r²SCAN+rVV10 gives K2LiAgCl4 (Imma) a cell volume per atom of 24.0 Å3/atom.
r²SCAN+rVV10 predicts that rocksalt thorium monoarsenide has a cell volume per atom of 26.9 Å3/atom. In the lab, it shows a volume of 26.62 Å³/atom (diffraction).
PET-MAD-S 1.6 (machine-learned potential) predicts that barium dititanate (Pnma) (ε_[010] = +0.8%, uniaxial) has a cell volume per atom of 13.8 Å3/atom. When unstrained BaTi2O5 (C2) is measured, the volume is 12.70 Å³/atom (293 K, diffraction).
r²SCAN+rVV10 gives C<sub>5</sub>H<sub>7</sub>Cl<sub>2</sub>N<sub>5</sub> (Pnma) a cell volume per atom of 10.5 Å3/atom. In the lab, it shows a volume of 10.73 Å³/atom (150 K, diffraction).
AM05+U gives NiZnC<sub>6</sub>N<sub>6</sub> (Fm-3m) a cell volume per atom of 18.7 Å3/atom.
SevenNet-l3i5 (machine-learned potential) gives Ta<sub>2</sub>NbC<sub>3</sub> (Amm2) a cell volume per atom of 11.7 Å3/atom.
PBEsol predicts that UAsTe (I4/mmm) has a cell volume per atom of 23.6 Å3/atom. When it is measured, the volume is 24.74 Å³/atom (diffraction).
r2SCAN predicts that CaGeS<sub>2</sub> (Pmc2<sub>1</sub>) has a cell volume per atom of 21.2 Å3/atom.
LDA predicts that NaCl-type cupric oxide has a cell volume per atom of 8.8 Å3/atom. In the lab, CuO (C2/c) shows a volume of 10.11 Å³/atom (diffraction).
AM05 gives ZnAlNO (Pmc2<sub>1</sub>) a cell volume per atom of 11.1 Å3/atom.
AM05 gives tetragonal barium carbide (I4/mmm) a cell volume per atom of 22.6 Å3/atom.
HSE06 predicts that MgIrCuGa (F-43m) has a cell volume per atom of 14.2 Å3/atom.
PET-OMat-S (machine-learned potential) predicts that Ru4Ni2Al3Ga3 (I4/mmm) has a cell volume per atom of 13.3 Å3/atom.
r2SCAN gives Hf<sub>2</sub>Ni<sub>3</sub>AgAl<sub>2</sub> (P3m1) a cell volume per atom of 15.2 Å3/atom.
r2SCAN gives TlGa<sub>3</sub>Te<sub>4</sub>S<sub>4</sub> (P1) a cell volume per atom of 27.8 Å3/atom.
r2SCAN predicts that cubic TbFe₂Zn₂₀ (Fd3̄m) has a cell volume per atom of 14.6 Å3/atom.